Simulation summary

When rhombohedral BaTiO3 (R3m, rhombohedral) (+3% [0001] uniaxial strain) is calculated with GGA-PBEsol (remark: doubtful), the orientationally averaged effective hole mass (harmonic average) is 1.249 m_0.
When Ta5SeS (I4mm, tetragonal) is calculated with r²SCAN, the enthalpy of formation is -0.52 eV atom⁻¹.
When Pb3ScAl3O6(PO4)2 (P321) is calculated with DD-r2SCANH with spin-orbit coupling, the difference between the lowest direct and fundamental band gaps (E_dir − Eg) in DD-r2SCANH is 0.18 eV.
We ran GGA-PBE on In2AlPSb2 (I-4m2, tetragonal) and found that its enthalpy of formation is -0.15 eV atom⁻¹.
When Ti(SCN)2S (P1, triclinic) is calculated with r2SCAN+rVV10 (remark: without LO-TO splitting), the ω_max(Γ) is 2098 cm-1.
We ran r²SCAN on antifluorite K2O (Fm-3m, cubic) and found that its atomic volume is 21.5 Å³ per atom. Experimentally, K2O (Fm-3m) has a volume of 22.22 Å³/atom (diffraction).
We ran PET-OMat-S (machine-learned potential) on HfRuPdSi2 (I-4m2) and found that its atomic volume is 15.6 Å³ per atom.
When ThTc2Ru2B4 (P4_2, tetragonal) (wavelength: 633, thickness: 10) is calculated with r²SCAN, the lowest of the three principal plasma energies is 1.76 eV, the reflectance at 633 nm is 51 %, the localized surface plasmon resonance quality factor −ε1/ε2 at 633 nm is 0.00, the L* value is 77, the a* value is -1 and the color coordinate b* is -1.
We ran GGA-PBEsol on CaPb3 (Pm-3m, cubic) (remark: without LO-TO splitting) and found that its ω_max(Γ) is 154 cm-1.
We ran DD-r2SCANH with spin-orbit coupling on MgZn2Be2Se5 (C2, monoclinic) and found that its difference between the lowest direct and fundamental band gaps (E_dir − Eg) in DD-r2SCANH is 0.00 eV.
We ran optB88-vdW on ZrSiTe (P4/nmm, tetragonal) and found that its theoretical E_gap is 0.00 eV.
We ran r²SCAN on CaPt3B (P4mm) and found that its net magnetization is 0.00 μB per atom.
We ran r²SCAN on Li4MnOCl4 (Cm, monoclinic) and found that its atomic volume is 15.8 Å³ per atom.
When NbTa2C2Si (P-3m1, trigonal) (at the lattice parameters of ZrTa2C2Si) is calculated with GGA-PBE, the theoretical E_gap is 0.00 eV.
When ε-FeSi (P2_13, cubic) is calculated with r²SCAN (remark: the magnetic order is undecided), the largest local moment is 1.20 μ_B and the magnitude of the spin polarization at the Fermi level is 82 %.
We ran GGA-PBE on CeIrPt2Si2 (Cmmm) and found that its atomic volume is 17.3 Å³ per atom.